Simulation summary

Crystal & Space group & System & Functional & Result & experimental value \\
\hline
AgY2LiS4 & P2/m & - & DFT-r2SCAN & density 4.15 g/cm^3; energy relative to the most stable decomposition products 20 meV per atom; cohesive energy 4.88 eV atom⁻¹ & - \\
NiCaSr2Si & P-6m2 & wavelength: 633, thickness: 10 & PBEsol, from the optical spectrum & free-carrier plasma energy 2.80 eV & - \\
AlPtCoNb & Pmmm & - & DFT-PBEsol & average volume per atom 14.1 A^3/atom & - \\
GeBiSbTe4 & R3m & sheet, 2 layers & optB88-vdW & cleaving energy 0.43 J/m2 & - \\
WTaRbO6 & P41 & - & DFT-r2SCAN & calculated direct gap Eg^dir 3.76 eV & WTaRbO6 (Fd-3m): band gap 3.8 eV (powder) \\
HfSSe & - & neutral Se vacancy in a sheet, 36-atom cell & PW91 & largest atomic spin magnetic moment 0.000 Bohr magnetons & - \\
B1 potassium iodide & - & - & DFT-PBEsol & average volume per atom 43.1 A^3/atom & volume 43.78 Å³/atom (diffraction) \\
lanthanum scandium oxide (LaScO3) & P-6m2 & - & DFT-PBEsol & static refractive index n(0) averaged over directions 2.002 & LaScO3 (Pnma): refractive index 2.15 (film, ellipsometry at 400 nm) \\